{"formula": "RbHoO2", "sg": "R-3m", "xc": "r²SCAN", "electron Fröhlich coupling constant": 2.59, "electron-polaron binding energy Eb [meV]": 157, "polaron mass for electrons [m₀]": 1.0, "effective longitudinal optical phonon frequency [meV]": 59}
{"formula": "Ge₂Ir₂Sr (001)", "sg": "I4/mmm", "case": "terminated by a half-occupied layer of Sr, with Ge beneath", "xc": "r²SCAN", "scalar surface stress ½ Tr f (positive if tensile) [N/m]": 1.1}
{"formula": "Ba5As3H", "sg": "P63/mcm", "xc": "r2SCAN+rVV10", "electron effective mass in the ab plane [m₀]": 0.95, "electron m* (∥ c) [m₀]": 0.35}
{"formula": "P₂PdSi₃", "sg": "P1", "case": "conduction-band electrons", "xc": "HSE06 with spin–orbit coupling", "(S²σ/τ)_max at T = 300 K [×10¹⁰ W/(m K² s)]": 9.2, "(S²σ/τ)_max at T = 600 K [×10¹⁰ W/(m K² s)]": 28}
{"formula": "rhombohedral graphite (C)", "case": "[11̄00] axis strained uniaxially by -1.2%", "xc": "LDA", "remark": "doubtful: the cells may differ in a second way, such as a distortion that only some of them made, so their differences needn't come from the stated change", "mean atomic volume [Å³/atom]": 8.3, "measured": "unstrained C (R-3m): volume 8.74 Å³/atom (diffraction)"}
{"formula": "BaO₆SrTeZn", "sg": "F4̄3m", "xc": "SevenNet-0 (machine-learned potential)", "remark": "without LO-TO splitting", "top zone-centre optical mode [cm^-1]": 675}
{"formula": "MgCuZn", "sg": "Imma", "xc": "r²SCAN", "bare plasma frequency ωpl [eV]": 6.47, "root-mean-square Fermi velocity [×10⁵ m/s]": 9.89, "ρ0 × λ [×10⁻¹⁶ Ω m²]": 12.4, "minimum plasma energy ħω_p [eV]": 6.20, "ħω_p (max) [eV]": 6.71, "ρλ along the most favorable axis [×10⁻¹⁶ Ω m²]": 11.8}
{"formula": "scheelite-type BaMoO₄", "xc": "HSE06", "cell parameter a [Å]": 5.623, "lattice constant c [Å]": 12.78, "density ρ [g cm⁻³]": 4.886, "avg. NN distance rNN [Å]": 1.928, "measured": "a = 5.584, c = 12.822 Å (scheelite, tetragonal, 300 K, powder XRD), density 4.975 g/cm³ (scheelite)"}